Calculated properties

When LiAu in I41/amd is calculated with r2SCAN, the density is 10.96 g/cc, the cohesive energy (E_coh) is 3.03 eV/atom and the electronic DOS g(E_F) is 0.275 per eV per atom.

We ran MACE-MPA-0 (machine-learned potential) on cubic Laves phase yttrium dialuminide and found that its mean atomic volume is 20.4 Å³/atom.

When a neutral N vacancy (site 4 of 7) in W6MoN7 in Cm (42-atom cell) is calculated with r2SCAN, the DOS within ~0.4 eV of E_F is 0.449 states/eV per atom.

When B₂Cl₂MgTe₂ in #156 is calculated with r2SCAN+rVV10, the net magnetic moment μ is 0.00 μB/atom.

We ran PBEsol on the (11-20) surface of TaGe2Sb in R3m (5.5 Å film) and found that its workfunction is 4.42 eV.

We ran the Bethe-Salpeter equation (on r2SCAN's bands) on TlAlF4 in P4/mmm and found that its E_b^BSE (lowest singlet exciton) is 1.083 eV, its energy offset ΔE of the lowest optically bright exciton from the lowest singlet state is 0.000 meV, its total oscillator strength f_tot of the first bright exciton is 8.05 per nm³, its oscillator strength of the first bright exciton along its strongest polarization direction is 12.1 per nm³ and its energy of the lowest singlet exciton relative to the lowest triplet is 631.8 meV.

We ran r2SCAN+U, at 0 K, by one route on LiMnF3 in R3c and found that its spontaneous polarization is 40.2 μC cm⁻².

When Al₂Ge₂La in #164 is calculated with PBEsol, the bulk resistivity at room temperature is 21.7 uOhm cm.

When a freestanding sheet of tungsten trisulfide in #130 (1 layer) is calculated with r2SCAN+D3(BJ), the cleavage energy E_cl is 0.35 J/m².

We ran PBEsol+DMFT at 600 K, paramagnetic on KMnO₂ in #12 (double counting: following, kelvin: 600) and found that its calculated paramagnetic-phase band gap from dynamical mean-field theory is 2.6 eV, its largest screened local moment along one axis from paramagnetic DMFT is 3.9 μB and its largest DMFT instantaneous local moment m_inst along the spin quantisation axis is 4.00 μB.

When potassium tin iodide in #161 is calculated with HSE06, the calculated electronic band gap is 1.45 eV.

When Mn₅Na₄O₁₀ in #12 is calculated with r2SCAN+U+rVV10, the density is 4.24 g/cc.

When rubidium tetrafluoroaluminate in #46 is calculated with at 0 K, r2SCAN, the largest component of the clamped Pockels tensor is 1.41 pm/V, the constant-strain EO figure of merit n³r in the most favorable direction is 3.8 pm/V and the highest ratio of constant-strain n³r to relative permittivity along the field is 0.61 pm/V.

When anatase titanium dioxide (-1% biaxial strain in the (001) plane) is calculated with GW (G0W0@PBE), the calculated electronic band gap is 3.73 eV. In the lab, unstrained TiO2 (anatase, I41/amd) shows a band gap of 3.2 eV.

When lead magnesium tungstate in #5 is calculated with r2SCAN, the mean atomic volume is 12.8 Å³/atom. Experiment gives Pb2MgWO6 (Pnma) a volume of 12.90 Å³/atom (diffraction).

We ran PBE on Sn_Sb (site 1 of 2) in As₂Ga₃Sb in #156 (1 in 6) (remark: doubtful) and found that its net spin magnetic moment per cell is 0.361 μB and its maximum spin magnetic moment on a single atom is 0.029 μB.